Computed values

[DFT-r2SCAN] antifluorite diiridium phosphide: shear modulus = 103 GPa, Young's modulus = 278 GPa, Poisson ratio = 0.35, density = 16.2 g/cm³, hydrostatic bulk modulus = 303 GPa, universal anisotropy index = 3.7; vs experiment: density = 16.163 g/cm³ (x-ray), bulk modulus = 306 GPa (cubic anti-fluorite (CaF2-type), 300 K, synchrotron powder XRD in diamond anvil cell)
[r2SCAN+rVV10] RaPbSe2 (space group Pmm2): electron effective mass = 0.36 electron masses
[DFT-r2SCAN] orthorhombic H4Hg2N2BrCl (space group Pmm2, No. 25), (001)-plane biaxial strain: +2.4%: energy relative to the unstrained cell = 2.426 meV/atom, mean in-plane stress, positive in tension = 1.107 GPa
[r2SCAN with hybrid band edges] GaN channel with an a-Si0.8Ta0.2O2.1 dielectric (remark: a learned potential made the glass; this method failed a lab check: barrier for electrons): electron barrier = 2.882 eV
[r2SCAN+rVV10] triclinic C12H24CdCl6N4O2 (space group P-1, No. 2): shear modulus = 7.1 GPa, Young's modulus = 19.2 GPa, Poisson ratio = 0.34, density = 1.89 g/cm³, hydrostatic bulk modulus = 18.0 GPa, universal anisotropy index = 2.8
[DFT-PBEsol] monoclinic ordered Hg0.5Zn0.5Se0.5S0.5 (space group Cc, No. 9): calculated band gap = 0.22 eV
[DFT (LDA)] trigonal GaAl2PSb2 (space group P3m1, No. 156) (remark: without LO-TO splitting): highest zone-center phonon = 417 cm⁻¹
[r2SCAN+U] rhombohedral RbBe2CrF8 (space group R-3, No. 148): Curie temperature = 0.74 K, mean field temperature = 1.5 K, Curie Weiss temperature = 1.5 K, magnon bandwidth = 0.39 meV
[r2SCAN+rVV10 with HSE06 band edges] PtTeS/Bi2Te2Se bilayer (remark: this method failed a lab check: barrier for holes): hole barrier from the lower sheet into the upper = 0.576 eV
[DFT-r2SCAN] tetragonal Sc2Ag2In (space group P4/mbm, No. 127): width of hyperbolic range = 0.00 eV, mean interband ε2 from 800 to 2500 nm = 30
[DFT-r2SCAN] hexagonal ordered LaNiSb0.5As0.5 (space group P-6m2, No. 187), (0001) face, NiSb termination above La and, on the other side, La termination above NiAs: mean surface energy = 1.44 J/m², mean tensile surface stress averaged over directions = 1.8 N/m
[r2SCAN+rVV10] KPaO3 (space group Pm-3m): volume = 16.4 Å³ per atom